Calculations on alpha-Co2SiO4 with r2SCAN+U yield a vibrational entropy (50 K) of 4.9 J/(mol K), a vibrational entropy (100 K) of 24.5 J/(mol K), a vibrational entropy (200 K) of 74.2 J/(mol K), a vibrational entropy (298 K) of 119.0 J/(mol K), a vibrational entropy (600 K) of 218.4 J/(mol K) and a vibrational entropy (1000 K) of 301.7 J/(mol K). Experiment gives it a standard entropy of 142.6 J/(mol K) (olivine, single crystal, 298.15 K, integration of adiabatic calorimetry heat capacity). With r2SCAN+rVV10, we obtain for SrMg2Sb2 [#164] a vibrational entropy (50 K) of 23.5 J/(mol K), a vibrational entropy (100 K) of 69.0 J/(mol K), a vibrational entropy (200 K) of 138.5 J/(mol K), a vibrational entropy (298 K) of 184.5 J/(mol K), a vibrational entropy (600 K) of 269.5 J/(mol K) and a vibrational entropy (1000 K) of 332.5 J/(mol K). Calculations on vacancy-ordered double perovskite Cs2PtBr6 with r2SCAN+rVV10 yield a vibrational entropy (50 K) of 90.0 J/(mol K), a vibrational entropy (100 K) of 197.1 J/(mol K), a vibrational entropy (200 K) of 333.9 J/(mol K), a vibrational entropy (298 K) of 420.3 J/(mol K), a vibrational entropy (600 K) of 575.1 J/(mol K) and a vibrational entropy (1000 K) of 689.4 J/(mol K). Calculations on La3AlO6 [#36] with DFT (r2SCAN) yield a vibrational entropy (50 K) of 17 J/(mol K), a vibrational entropy (100 K) of 60 J/(mol K), a vibrational entropy (200 K) of 150 J/(mol K), a vibrational entropy (298 K) of 223 J/(mol K), a vibrational entropy (600 K) of 377 J/(mol K) and a vibrational entropy (1000 K) of 499 J/(mol K). Calculations on MgPtTaO6 [P42nm] with DFT (r2SCAN) yield a vibrational entropy (50 K) of 9.9 J/(mol K), a vibrational entropy (100 K) of 37.8 J/(mol K), a vibrational entropy (200 K) of 102.6 J/(mol K), a vibrational entropy (298 K) of 162.9 J/(mol K), a vibrational entropy (600 K) of 296.1 J/(mol K) and a vibrational entropy (1000 K) of 405.0 J/(mol K). Calculations on CuFeAsO6 [#15] with r2SCAN+U yield a vibrational entropy (50 K) of 6.3 J/(mol K), a vibrational entropy (100 K) of 27.9 J/(mol K), a vibrational entropy (200 K) of 84.6 J/(mol K), a vibrational entropy (298 K) of 140.4 J/(mol K), a vibrational entropy (600 K) of 270.0 J/(mol K) and a vibrational entropy (1000 K) of 378.0 J/(mol K). With DFT (r2SCAN), we obtain for Ga7S10 [#155] a vibrational entropy (50 K) of 49 J/(mol K), a vibrational entropy (100 K) of 151 J/(mol K), a vibrational entropy (200 K) of 340 J/(mol K), a vibrational entropy (298 K) of 483 J/(mol K), a vibrational entropy (600 K) of 760 J/(mol K) and a vibrational entropy (1000 K) of 972 J/(mol K). Calculations on Zr3O3N2 [#63] with DFT (r2SCAN) yield a vibrational entropy (50 K) of 6.4 J/(mol K), a vibrational entropy (100 K) of 29.6 J/(mol K), a vibrational entropy (200 K) of 88.8 J/(mol K), a vibrational entropy (298 K) of 142.4 J/(mol K), a vibrational entropy (600 K) of 260.8 J/(mol K) and a vibrational entropy (1000 K) of 357.6 J/(mol K). Calculations on CoMnCrO4 [#91] with r2SCAN+U yield a vibrational entropy (50 K) of 3.5 J/(mol K), a vibrational entropy (100 K) of 18.2 J/(mol K), a vibrational entropy (200 K) of 61.6 J/(mol K), a vibrational entropy (298 K) of 105.7 J/(mol K), a vibrational entropy (600 K) of 207.9 J/(mol K) and a vibrational entropy (1000 K) of 291.9 J/(mol K). With r2SCAN+U, we obtain for tetragonal spinel Mn2TiO4 a vibrational entropy (50 K) of 7.0 J/(mol K), a vibrational entropy (100 K) of 30.1 J/(mol K), a vibrational entropy (200 K) of 87.5 J/(mol K), a vibrational entropy (298 K) of 137.2 J/(mol K), a vibrational entropy (600 K) of 244.3 J/(mol K) and a vibrational entropy (1000 K) of 329.7 J/(mol K). Experimentally, Mn2TiO4 (P4322) has a standard entropy of 170.3 J/(mol K) (tetragonal, 298 K). Calculations on Sr3YFeO6 [#167] with r2SCAN+U yield a vibrational entropy (50 K) of 15 J/(mol K), a vibrational entropy (100 K) of 65 J/(mol K), a vibrational entropy (200 K) of 172 J/(mol K), a vibrational entropy (298 K) of 258 J/(mol K), a vibrational entropy (600 K) of 433 J/(mol K) and a vibrational entropy (1000 K) of 569 J/(mol K). Calculations on K5AuO2I2 [#55] with r2SCAN+rVV10 yield a vibrational entropy (50 K) of 65 J/(mol K), a vibrational entropy (100 K) of 166 J/(mol K), a vibrational entropy (200 K) of 306 J/(mol K), a vibrational entropy (298 K) of 397 J/(mol K), a vibrational entropy (600 K) of 566 J/(mol K) and a vibrational entropy (1000 K) of 692 J/(mol K). With DFT (r2SCAN), we obtain for Hf2TiO6 [#136] a vibrational entropy (50 K) of 12.6 J/(mol K), a vibrational entropy (100 K) of 43.2 J/(mol K), a vibrational entropy (200 K) of 113.4 J/(mol K), a vibrational entropy (298 K) of 174.6 J/(mol K), a vibrational entropy (600 K) of 309.6 J/(mol K) and a vibrational entropy (1000 K) of 418.5 J/(mol K). With DFT (r2SCAN), we obtain for DyAgSn [#186] a vibrational entropy (50 K) of 19.8 J/(mol K), a vibrational entropy (100 K) of 54.6 J/(mol K), a vibrational entropy (200 K) of 100.8 J/(mol K), a vibrational entropy (298 K) of 129.3 J/(mol K), a vibrational entropy (600 K) of 180.9 J/(mol K) and a vibrational entropy (1000 K) of 219.0 J/(mol K). With DFT (r2SCAN), we obtain for PrNiIn [P-62m] a vibrational entropy (50 K) of 19.2 J/(mol K), a vibrational entropy (100 K) of 54.0 J/(mol K), a vibrational entropy (200 K) of 100.2 J/(mol K), a vibrational entropy (298 K) of 129.0 J/(mol K), a vibrational entropy (600 K) of 180.6 J/(mol K) and a vibrational entropy (1000 K) of 218.7 J/(mol K). Calculations on Li4SeO5 [C2/c] with DFT (r2SCAN) yield a vibrational entropy (50 K) of 5 J/(mol K), a vibrational entropy (100 K) of 23 J/(mol K), a vibrational entropy (200 K) of 82 J/(mol K), a vibrational entropy (298 K) of 142 J/(mol K), a vibrational entropy (600 K) of 284 J/(mol K) and a vibrational entropy (1000 K) of 404 J/(mol K).